* monoclinic Sb2S3 (P21/m, #11), on the lattice of Sb2Se3: HISS calculated bandgap energy 1.52 eV [experiment: unstrained Sb2S3 (orthorhombic stibnite, Pnma): band gap 1.7 eV (single crystal, optical absorption)]
* tetragonal ordered Mg0.5Zn0.5Se (P-4m2, #115): G0W0 with spin-orbit coupling calculated bandgap energy 3.46 eV
* monoclinic CuV4O11 (Cm, #8): HSE06 hybrid DFT calculated bandgap energy 2.84 eV
* orthorhombic AsF3 (Pnma, #62): r2SCAN+rVV10 calculated bandgap energy 6.25 eV
* Cd2TeS (I-42d): r2SCAN meta-GGA calculated bandgap energy 1.18 eV
* SnVMoS6 (P3m1), at 1 GPa: HSE06 hybrid DFT calculated bandgap energy 0.00 eV
* triclinic C3S8 (P-1, #2), at 3 GPa: rVV10 calculated bandgap energy 0.99 eV
* hexagonal TlV3O6(SeO3)2 (P63, #173): HSE06 hybrid DFT calculated bandgap energy 3.99 eV